Sr6Ga2N [#14] | r2SCAN meta-GGA | relative change in magnetic moment per unit volumetric strain, (dM/M)/(dV/V) 0.18 | K 19.6 GPa
AsSF [P21/m], S on F's site | HSE06 hybrid DFT | ε(0/1+) − E_v 0.99 eV | donor ionization energy (0/1+) 2.46 eV | acceptor ionization energy (1−/0) 1.07 eV | E_c − ε(1−/0) 2.38 eV
largely disordered NbNi–ZrO2 interface, interfacial oxygen 4.5 nm⁻² | r2SCAN meta-GGA (remark: a learned potential made the glass; this method failed its lab check) | WF_eff 4.102 eV
BaNbS3 [#194] | HSE06 hybrid DFT | calculated bandgap energy 0.00 eV
MgGa2SiN4 [#31] | Meep, on r2SCAN+rVV10 with the gap of HSE06 | wire-grid polarisation extinction ratio for 193 nm light 10.2 dB | wire-grid transmittance T at λ = 193 nm 37 %
SrNiOS [P4/nmm], at 300 K | r2SCAN meta-GGA | cubic force at classical thermal amplitudes (% of harmonic) 20 | 100 × τ_4ph⁻¹/τ_total⁻¹ for heat-carrying modes 14 | percentage contribution of tunneling to thermal conductivity 5
C7H11NNiO8 [#2] | r2SCAN+U+rVV10 | μ_N 0.03 Bohr magnetons
CdSb-type zinc monoarsenide | r2SCAN meta-GGA | calculated bandgap energy 0.62 eV; vs experiment: band gap 0.9 eV (diffuse reflectance)
Ba15HfZr4Ti12O48 [#1] | r2SCAN meta-GGA | calculated density 6.08 g/cc | decomposition energy (negative if stable) 33 meV/atom | atomisation energy per atom 6.58 eV atom⁻¹
CaFe6Al6 [#71] | r2SCAN meta-GGA | net magnetization 0.91 μB per atom
NiGa(BO3)2 [#2], T/K = 300 | r2SCAN+U | cubic force at classical thermal amplitudes (% of harmonic) 13 | 100 × τ_4ph⁻¹/τ_total⁻¹ for heat-carrying modes 3 | percentage contribution of tunneling to thermal conductivity 2
WFeB [Pnma] | Meep, on r2SCAN | wire-grid polarisation extinction ratio for 365 nm light 35.9 dB | wire-grid transmittance T at λ = 365 nm 65 %
B3 magnesium telluride, biaxially strained by +2.4% in the (001) plane, cell otherwise fixed | GGA-PBEsol | total (electronic + ionic) dielectric constant 8.3; vs experiment: unstrained MgTe (β, wurtzite, P63mc): static permittivity 6.1
ZnPtO3 [R-3] | HSE06 hybrid DFT | calculated minimum direct energy gap 3.46 eV | calculated band gap with SOC 3.32 eV | calculated E_g^dir (with SOC) 3.48 eV
orthorhombic ZrSi (010)/rhombohedral KSmS2 (10-14) interface | r2SCAN+rVV10 | shortest nearest-neighbor distance across the interface 2.33 Å | interface dipole 1.21 eV
CoMoN3 [#148] | r2SCAN+rVV10 | bulk modulus B 255 GPa
BiSc2IrO8 [Cmmm] | r2SCAN meta-GGA | average self-force constant of Bi 392 N/m | average self-force constant of Sc 213 N/m | average self-force constant of Ir 714 N/m | average self-force constant of O 205 N/m
Ta3NbAl4 [Pm] | HSE12+SOC | calculated bandgap energy 0.00 eV
Rb2NaRh3F12 [#166] | r2SCAN meta-GGA | enthalpy of formation -2.25 eV atom⁻¹
Ba4As2S [#122], T/K = 600 | r2SCAN+rVV10 | lattice thermal conductivity κ_L of an individual 100 nm crystallite along the a axis 0.54 W m-1 K-1 | lattice contribution to the thermal conductivity along b within one grain of size 100 nm 0.54 W m-1 K-1 | lattice thermal conductivity κ_L of an individual 100 nm crystallite along the c axis 0.57 W m-1 K-1
HfRhPd2 [#123] | r2SCAN meta-GGA (remark: metallic, and in good metals electrons carry most of the heat) | B/G 2.17 | v_l 5.04 km s⁻¹ | S-wave velocity V_S 2.69 km s⁻¹ | Debye velocity 3.01 km s⁻¹ | Debye temperature 359 K | lower limit of lattice thermal conductivity 0.93 W m-1 K-1
chromium disilicide (CrSi2) [#139] | r2SCAN+SOC | DOS near E_F (about ±0.2 eV) 0.060 states/eV per atom
Cu4In2Al2S6TeSe [#1], 2 GPa | r2SCAN0 | calculated bandgap energy 2.87 eV
CdVPd2 [#123] | HSE06 hybrid DFT | calculated bandgap energy 0.00 eV